Calculated properties

| compound | symmetry | case | theory | remark | result | observed |
|---|---|---|---|---|---|---|
| gahnite (ZnAl2O4) | - | - | r²SCAN | - | vibrational free energy at 50 K 84 meV atom⁻¹; vibrational free energy at 100 K 84 meV atom⁻¹; vibrational free energy at 200 K 79 meV atom⁻¹; vibrational free energy at 298 K 69 meV atom⁻¹; vibrational free energy at 600 K 5 meV atom⁻¹; vibrational free energy at 1000 K -133 meV atom⁻¹ | - |
| ZrNbSi2 | P-1 | - | r²SCAN | - | mass density 6.02 g/cc; formation energy with respect to competing phases 126 meV atom⁻¹; energy of cohesion 6.10 eV atom⁻¹; electronic DOS g(EF) 0.32 per eV per atom | - |
| orthorhombic Hf3GaC | Cmcm | - | r²SCAN | - | real part of the dielectric function at 633 nm 5.8; optical dielectric constant (imaginary part, 633 nm) 16 | - |
| monoclinic V2O3 | - | - | r2SCAN+U | - | frequency of the lowest-lying optical mode 221 1/cm | - |
| PuO | R-3m | neutral Pu interstitial, 28-atom cell, Pu-rich | r²SCAN | doubtful | E_form 6.59 eV | - |
| Ag2NiF4 | Pbam | - | HSE | - | calculated band gap Eg 2.69 eV | - |
| tetragonal AgInGeTe4 | I-4 | electrons in the conduction band | HSE06+SOC | - | maximum S²σ/τ at 300 K 8.3 ×10¹⁰ W/(m K² s); maximum S²σ/τ at 600 K 24 ×10¹⁰ W/(m K² s); maximum S²σ/τ at 900 K 37 ×10¹⁰ W/(m K² s) | - |
| Tl5S2Br | I4/mcm | - | r2SCAN+rVV10 | - | avg. Bader vol. (Tl) 28.4 Å3; avg. Bader vol. (S) 27.2 Å3; avg. Bader vol. (Br) 32.7 Å3 | - |
| monoclinic Y2TeSeS | C2/m | - | r2SCAN+rVV10 | - | hole mass 15° off the ab-plane normal 0.42 m_0; b-axis hole effective mass 1.4 m_0; mh* (15° from a) 1.5 m_0 | - |
| Tl6SI4 | P4/mnc | - | HSE | - | formation energy per atom -0.65 eV atom⁻¹ | formation enthalpy = -595.1 kJ/mol (298 K, EMF) |
| chalcopyrite-type CuPN2 | - | - | r²SCAN | signs depend on the cell's orientation | linear electrooptic coefficient r41 (electronic only) -0.61 pm/V; linear electrooptic coefficient r63 (electronic only) -0.60 pm/V | - |
| rhombohedral YIn5AlN7 | R3m | +2% biaxial strain in the (0001) plane, other dimensions held | GW (G0W0@PBEsol) | - | calculated minimum vertical band gap 0.909 eV | - |
| rhombohedral Na3Ag5Br8 | R-3m | - | r2SCAN+rVV10 | - | electric field gradient (EFG) Vzz at sodium nuclei -0.039 ×10²¹ V/m²; sodium electric field gradient (EFG) asymmetry parameter 0.71; magnitude of e²qQ/h at the Na site 0.099 MHz; highest Na NQR frequency 0.053 MHz | - |
| TlCrSnS4 | Pm | - | r2SCAN+rVV10 | - | electron eff. mass (6° off the (100) normal) 0.43 m_0; effective electron mass in the b direction 0.54 m_0; electron effective mass at 6° from the c axis 1.5 m_0 | - |
| orthorhombic Tl2SeO4 | P212121 | - | r²SCAN | - | mean atomic volume 19.0 Å³ per atom | Tl2SeO4 (Pnma): volume = 18.91 Å³/atom (diffraction) |
| KCNS | Pbcm | - | DFT-LDA | - | electron effective mass m* 0.79 m_0 | - |
| orthorhombic Zr3CoCu2 | Cmmm | - | r²SCAN | - | 11 component of the elastic stiffness tensor in Voigt notation 198 GPa; 12 component of the elastic stiffness tensor in Voigt notation 83.8 GPa; 13 component of the elastic stiffness tensor in Voigt notation 96.2 GPa; 22 component of the elastic stiffness tensor in Voigt notation 195 GPa; 23 component of the elastic stiffness tensor in Voigt notation 97.2 GPa; 33 component of the elastic stiffness tensor in Voigt notation 176 GPa | - |
| TmBi2O4Cl | P4/mmm | electrons | HSE | - | Seebeck coefficient S at T = 900 K and doping concentration 1e+18 cm⁻³ -478 μV/K; Seebeck coefficient S at T = 900 K and doping concentration 1e+19 cm⁻³ -283 μV/K; Seebeck coefficient S at T = 900 K and doping concentration 1e+20 cm⁻³ -115 μV/K | - |
| orthorhombic Sr2Zn3In5 | Ibam | - | r²SCAN | - | ρλ along the worst axis 18.2 ×10⁻¹⁶ Ω m² | - |
| CaCoSi2O6 | C2/c | (110) surface, ending in O over Co, O and Si | r2SCAN+U | - | site-projected magnetic moment of the outermost Co atoms 2.51 Bohr magnetons | - |
| Cu3Au(111) on YB6(111) (calcium hexaboride structure) | - | - | r2SCAN+rVV10 | - | interfacial work of separation 1.84 J/m2; work of adhesion (lesser of the work of separation and twice the metal surface energy) 1.84 J/m2; angle of contact 83 °; interface distance d_int 1.74 Å | - |
| trigonal ScAl2F9 (0001) surface | P-3m1 | outermost layer a half-occupied layer of F, subsurface Al, from the bulk band edges | HSE | - | surface electron affinity 3.54 eV | - |
| hexagonal NiSn | P63/mmc | +1.5% uniaxial strain along [0001] | r²SCAN | - | density of states within about 0.2 eV of the Fermi energy 0.507 states/eV per atom; average band velocity magnitude at EF 7.188 10⁵ m/s; strain energy 1.545 meV atom⁻¹; uniaxial stress σ (positive in tension) 1.987 GPa | - |
| monoclinic BF3 | P21/c | - | r2SCAN+rVV10 | - | 44 component of the elastic stiffness tensor in Voigt notation 2.0 GPa; 55 component of the elastic stiffness tensor in Voigt notation 9.6 GPa; 66 component of the elastic stiffness tensor in Voigt notation 4.7 GPa; 15 component of the elastic stiffness tensor in Voigt notation -0.6 GPa; 25 component of the elastic stiffness tensor in Voigt notation -0.3 GPa; 35 component of the elastic stiffness tensor in Voigt notation 4.3 GPa | - |